First-principles data

[rVV10] Zr3S2Se2Te2 (P3m1) (remark: without LO-TO splitting): highest optical phonon frequency at Γ = 286 1/cm
[DFT-HSE06] BaTeO3 (No. 11) (remark: without LO-TO splitting): highest optical phonon frequency at Γ = 769 1/cm; vs measured: highest zone-centre phonon = 750 cm⁻¹ (infrared absorption)